Calculated properties

Q: What does r²SCAN give for 4H-aluminum nitride?
A: The stiffness matrix element C11 is 406 GPa, the stiffness matrix element C12 is 144 GPa, the stiffness matrix element C13 is 90.9 GPa, the stiffness matrix element C33 is 435 GPa and the stiffness matrix element C44 is 118 GPa.

Q: What does r²SCAN give for the Ge_Hf–Hf_Ge double antisite in tetragonal Hf3GeO8 [No. 121] (charge: 0)?
A: The total energy change on exchanging the positions of two nearby atoms is 1.47 eV.

Q: What does r²SCAN shifted to the HSE06 gap+SOC give for Fr3Ca2I2Br5 [I4/mmm]?
A: The zero-frequency electronic refractive index is 1.78, the high-frequency dielectric constant ε_∞ is 3.18, the n at 589 nm is 1.82, the birefringence in the long-wavelength limit is 0.013, the birefringence at 589 nm is 0.016 and the Abbe number V_d is 30.

Task: estimate the r²SCAN result for tetragonal ZrCu4Zn8 [No. 139].
Answer: bare conduction-electron plasma energy E_p 4.53 eV, smallest principal Drude plasma energy ħω_p 4.21 eV, lowest volume plasmon energy E_p 13.28 eV, −ε′/ε″ (633 nm) 0.67, solar absorptance α_s (opaque) 33 % and visible light transmittance of a 10 nm film 32 %

Q: What does r²SCAN+SOC give for monoclinic Tl2CS3 (thallium(I) trithiocarbonate) [No. 15]?
A: The intrinsic σ/τ at 900 K is 0.00076 ×10¹⁸ per Ω m s.

Task: estimate the r²SCAN result for tetragonal Sr2Pd4InSb3 [No. 115].
Answer: Im ε_inter at ħω = 3 eV 5.6 and Im ε_inter at ħω = 5 eV 6.6

Q: What does r²SCAN+rVV10 give for triclinic C2H8ONI [No. 2]?
A: The square root of the per-axis mean-square displacement (MSD) of C at 298 K is 0.183 Å, the square root of the per-axis mean-square displacement (MSD) of H at 298 K is 0.242 Å, the square root of the per-axis mean-square displacement (MSD) of O at 298 K is 0.194 Å, the square root of the per-axis mean-square displacement (MSD) of N at 298 K is 0.182 Å and the square root of the per-axis mean-square displacement (MSD) of I at 298 K is 0.179 Å.

Task: estimate the r²SCAN+U result for tetragonal LaCrO4 (lanthanum chromate(V)) [No. 141].
Answer: rms vibrational amplitude of lanthanum in the c direction at 298 K 0.062 Å, rms displacement of La perpendicular to c at 298 K 0.090 Å, rms vibrational amplitude of chromium in the c direction at 298 K 0.058 Å, rms displacement of Cr perpendicular to c at 298 K 0.089 Å, rms vibrational amplitude of oxygen in the c direction at 298 K 0.087 Å and rms displacement of O perpendicular to c at 298 K 0.125 Å

Q: What does r²SCAN give for the (011) surface of orthorhombic ErFeIr [No. 74]?
A: The specific surface energy is 2.11 J m-2.

Task: estimate the r²SCAN result for monoclinic Ca(HF)(AsF6)2 [No. 14].
Answer: conduction-band density-of-states effective mass 1.1 m_e, effective conduction band density of states (300 K) 2.8e+19 per cm³, E_CB2 − E_CB1 0.38 eV, hole DOS mass m_dh 27 m_e, effective density of states in the valence band at room temperature 3.5e+21 per cm³ and ΔE(VB1–VB2) 0.00 eV

Task: estimate the r²SCAN+rVV10 result for monoclinic RuV5Te12 [No. 12].
Answer: total spin moment M_spin with spin–orbit coupling (SOC) 7.39 μB per formula unit

Task: estimate the r²SCAN result for cubic MgTiPtZn [No. 216].
Answer: electronic density of states near the Fermi level (within about 0.2 eV) 0.460 states/eV per atom, mean Fermi velocity ⟨v_F⟩ 3.074 10⁵ m/s, orientationally averaged unscreened plasma frequency 2.613 eV and orientation-averaged ρλ product 20.09 10⁻¹⁶ Ω m²

Q: What does r²SCAN shifted to the HSE06 gap give for monoclinic Sr2GdTaO6 (strontium gadolinium tantalate) [No. 12]?
A: The direct-transition absorption onset at α = 1 × 10⁴ cm⁻¹ is 5.42 eV, the calculated optical absorption onset relative to E_g is 0.31 eV, the direct-transition absorption onset at α = 10 × 10⁴ cm⁻¹ is 5.88 eV, the direct-transition absorption coefficient α(589 nm) is 0.00 per μm and the ideal PCE at 0.5 μm absorber thickness (direct transitions only) is 0.0 %.

Task: estimate the PET-OMat-S+D3(BJ) (machine-learned potential) result for orthorhombic SbNS2Cl6 [No. 71] (at 1.5 GPa).
Answer: frequency of the lowest Γ-point optical mode (negative values denote imaginary frequencies) -50.94 1/cm

Q: What does r²SCAN give for minium (red lead)?
A: The strongest infrared line wavenumber is 351 1/cm, the absolute infrared intensity of the most intense band is 1352 km/mol, the sum of infrared (IR) band intensities is 5468 km/mol and the ω_LO,max is 554 1/cm.

Q: What does r²SCAN+rVV10 give for monoclinic NbVS4 [No. 6]?
A: The stiffness matrix element C46 is 2.6 GPa.

Q: What does OFR2 give for monoclinic RbTe3 [No. 12] (remark: doubtful: it includes the strain energy of another functional's geometry)?
A: The formation energy from the elements is -0.43 eV atom⁻¹.

Q: What does r²SCAN+rVV10 give for monoclinic BaYBSe4 [No. 11]?
A: The V_zz(B) is -0.29 ×10²¹ V/m², the EFG asymmetry parameter η at the B site is 0.75, the unsigned quadrupole coupling constant (QCC) of B is 0.281 MHz and the highest nuclear quadrupole resonance frequency of boron is 0.153 MHz.

Task: estimate the r²SCAN and r²SCAN+rVV10 result for monoclinic SrSn3Se4 [No. 6].
Answer: largest component of the Pockels tensor 13.6 pm/V, maximum electro-optic figure of merit n³r 544 pm/V and largest electro-optic n³r normalised to the permittivity along the field 12.7 pm/V

Q: What does r²SCAN give for the (10-10) surface of hexagonal ZrCoSn [No. 189] (outermost layer ZrCoSn, subsurface Sn and, on the other side, outermost layer Sn, subsurface Co)?
A: The averaged surface energy E_surf is 1.76 J m-2 and the tensile surface stress averaged over both faces and all in-plane directions is 2.0 N/m.

Q: What does r²SCAN+rVV10 give for hexagonal Mg2Si (magnesium silicide) [No. 194]?
A: The formation energy from the elements is 0.17 eV atom⁻¹.
Experimentally, Mg2Si (Fm-3m) has a formation enthalpy of -67 kJ/mol.

Q: What does r²SCAN+rVV10 shifted to the HSE06 gap give for monoclinic V2Se9 [No. 15]?
A: The calculated optical absorption onset relative to E_g is 0.18 eV, the direct-transition absorption onset at α = 10 × 10⁴ cm⁻¹ is 2.25 eV, the direct-transition absorption coefficient α(589 nm) is 4.0 per μm and the ideal PCE at 0.5 μm absorber thickness (direct transitions only) is 23.4 %.

Q: What does r²SCAN give for hexagonal YN (yttrium nitride) [No. 194] (at 600 K)?
A: The intragranular κ_lat along the a axis (grain size 100 nm) is 8.6 W m-1 K-1, the lattice contribution to the thermal conductivity along b within one grain of size 100 nm is 8.6 W m-1 K-1 and the grain-interior phonon thermal conductivity parallel to c at 100 nm grain size is 20 W m-1 K-1.

Q: What does r²SCAN give for orthorhombic CaMg14Sn [No. 38]?
A: The V_zz(Ca) is 1.14 ×10²¹ V/m², the EFG asymmetry parameter η at the Ca site is 0.76, the unsigned quadrupole coupling constant (QCC) of Ca is 1.13 MHz, the highest nuclear quadrupole resonance frequency of calcium is 0.227 MHz, the V_zz(Sn) is -16.3 ×10²¹ V/m² and the EFG asymmetry parameter η at the Sn site is 0.38.